Simulation summary

## K2Sr2Ir2O9 [P321]
DFT (r2SCAN) results
V/N: 14.3 Å³/atom

## Hg3In2Te5Br2 [Imm2]
r²SCAN+rVV10 results
V/N: 35.7 Å³/atom

## GdCo3B2 [P6/mmm]
DFT (r2SCAN) results
V/N: 10.8 Å³/atom
experiment: volume = 11.29 Å³/atom (diffraction)

## Ag2BeS2 [Ibam]
r²SCANh results
V/N: 17.3 Å³/atom

## ordered Ba0.5Sr0.5TiO3 [Fm-3m]
DFT (PBE) results
V/N: 12.8 Å³/atom

## BeSO4 [I-4], -1% biaxial strain in the (001) plane
SevenNet-l3i5 (machine-learned potential) results
V/N: 12.3 Å³/atom
experiment: unstrained BeSO4 (I-4): volume = 11.59 Å³/atom (diffraction)

## ordered Ta0.5Nb0.5B [P-6m2]
PET-MAD-S 1.6 (machine-learned potential) results
V/N: 14.7 Å³/atom

## ReIr2Ge5As2 [I4mm]
DFT (r2SCAN) results
V/N: 16.6 Å³/atom

## LaZnSn [P63mc]
DFT (r2SCAN) results
V/N: 26.4 Å³/atom

## bromargyrite (silver(I) bromide), at 6 GPa
DFT (PBEsol) results
V/N: 20.9 Å³/atom
experiment: AgBr (Fm-3m) at ambient pressure: volume = 24.04 Å³/atom (diffraction)

## Pd6Sn2As [P-62m]
DFT (r2SCAN) results
V/N: 16.5 Å³/atom

## Sr2CuReO6 [I4/m]
r²SCANh results
V/N: 12.5 Å³/atom

## PrMg3Zn4 [P4/mmm]
DFT (r2SCAN) results
V/N: 19.6 Å³/atom

## antiperovskite MnFe3N
DFT (r2SCAN) results
V/N: 11.2 Å³/atom

## Na2Ta3W6H11 [Imm2]
DFT (r2SCAN) results
V/N: 10.4 Å³/atom

## KCdP [P4/nmm]
DFT (PBEsol) results
V/N: 25.0 Å³/atom

## B2 PdCu, +1.5% biaxial strain in the (110) plane
DFT (PBE) results
V/N: 13.9 Å³/atom
experiment: unstrained PdCu (Pm-3m): volume = 13.34 Å³/atom (diffraction)

## EuNiIr [Imma]
DFT (r2SCAN) results
V/N: 17.1 Å³/atom

## holmium sesquisulfide (Ho2S3) [R-3]
r²SCAN+rVV10 results
V/N: 25.6 Å³/atom

## HfRuPtSi2 [I-4m2]
PET-OMat-S (machine-learned potential) results
V/N: 15.7 Å³/atom

## KWO2N [Pma2]
r²SCAN+rVV10 results
V/N: 12.4 Å³/atom

## ZnAgSb [F-43m]
DFT-LDA results
V/N: 20.6 Å³/atom

## Zn3Ge5As8 [P-4]
DFT (r2SCAN) results
V/N: 23.4 Å³/atom

## rock-salt lanthanum arsenide [Fm-3m]
MACE-MPA-0 (machine-learned potential) results
V/N: 29.8 Å³/atom
experiment: volume = 29.09 Å³/atom (diffraction)

## IrI2Cl [P-1]
r²SCAN+rVV10 results
V/N: 29.4 Å³/atom

## BeAlBO4 [R3]
hybrid DFT (HSE06) results
V/N: 8.5 Å³/atom

## Hf4CoP [P321]
DFT (r2SCAN) results
V/N: 18.0 Å³/atom

## AgCuO2 [C2/m]
r²SCAN+rVV10 results
V/N: 11.6 Å³/atom
experiment: AgCuO2 (R-3m): volume = 12.39 Å³/atom (diffraction)

## Y2O2(O2) [P-3m1]
r²SCAN+rVV10 results
V/N: 13.5 Å³/atom
experiment: Y2O2(O2) (P21/c): volume = 17.16 Å³/atom (diffraction)

## CaF2-type nickel disilicide, at 10 GPa
DFT (PBEsol) results
V/N: 12.3 Å³/atom
experiment: NiSi2 (Fm-3m) at ambient pressure: volume = 13.17 Å³/atom (diffraction)

## YGaN2 [P-4m2], +1.5% biaxial strain in the (110) plane
PW91 results
V/N: 15.2 Å³/atom

## LiPt2Zn [Fm-3m]
DFT (PBEsol) results
V/N: 13.1 Å³/atom